Compound & Symmetry & System & Functional & Remark & Result & experiment \\
\hline
ZnWN2 & P63/mmc & Re on W's site & r²SCAN with HSE06 band edges & further charges may be stable & ε(+/0) − E$_{v}$ 0.95 eV; E$_{c}$ − ε(+/0) 0.01 eV & - \\
Pd8SnGe2 & Immm & - & r2SCAN & - & N(E$_{F}$) with SOC 0.28 per eV per atom & - \\
Hf$_{2}$N$_{2}$O & P2$_{1}$/m & (010) surface, film 5.1 angstroms in thickness & HSE06 & - & surface electron affinity (EA) 2.19 eV & - \\
amorphous Ge$_{0.28}$Sb$_{0.13}$Te$_{0.53}$Se$_{0.06}$ & - & - & r²SCAN with HSE06's shift & a learned potential made the glass & n (λ = 1550 nm) 4.691 & - \\
BaSrOsH6 & F-43m & - & PET-OMat-S+D3(BJ) (machine-learned potential) & - & v$_{t}$ (polycrystal) 1.920 km/s; Debye temperature (elastic) 270.2 K & - \\
BaAcFeO$_{4}$ & I4mm & - & r²SCAN+U & - & ΔE$_{hull}$ 0.0 meV per atom; density ρ 7.68 g/cm^3; formation energy with SOC -2.857 eV per atom & - \\
AgAuTeSe$_{3}$ & P2$_{1}$/m & electrons & HSE06 with spin–orbit coupling & - & (S²σ/τ)_max at room temperature 8.8 ×10¹⁰ W/(m K² s); (S²σ/τ)_max at T = 600 K 26 ×10¹⁰ W/(m K² s); (S²σ/τ)_max at T = 900 K 42 ×10¹⁰ W/(m K² s) & - \\
YScN$_{2}$ & R-3m & - & r²SCAN shifted to the HSE06 gap & - & theoretical absorption onset energy minus bandgap 0.76 eV; direct-transition absorption onset at α = 10 × 10⁴ cm⁻¹ 1.85 eV; 589 nm absorption coefficient due to k-conserving transitions 17 per μm; ideal solar conversion efficiency of a 0.5 micron thick PV cell without phonon-assisted absorption 13.0 % & - \\
Sc$_{2}$RuPd & P4/mmm & - & r2SCAN & - & unit-cell edge length a 3.254 Å; cell parameter along the c axis 6.415 Å; density ρ 7.272 g/cm^3; mean NN distance 2.783 Å & - \\
Cu$_{2}$ZnGeTe$_{4}$ & I-42m & temp. 300 K & r²SCAN+rVV10 & - & phonon thermal conductivity 11 W/m·K; k$_{L}$ (no isotope scattering) 11 W/m·K; lattice thermal conductivity including grain-boundary scattering (100 nm grains) 4.7 W/m·K; lattice contribution to the thermal diffusivity 7.2 mm²/s; volumetric heat capacity at constant volume 1.49 MJ/(m³ K); heat-capacity-weighted anharmonic linewidth (% of frequency) 1.1 & thermal conductivity = 3.8 W/(m K) (295 K, less the electrons' part, room-temperature lattice conductivity) \\
CaWSe$_{4}$ & I4$_{1}$/a & - & r2SCAN & doubtful & mean high-frequency relative permittivity 7.606; n$_{∞}$ (orientational average) 2.758 & - \\
Mn$_{3}$Al$_{2}$Si$_{3}$ & P-1 & (001) surface, Mn termination above Al and Al & r2SCAN & - & WF 3.77 eV & - \\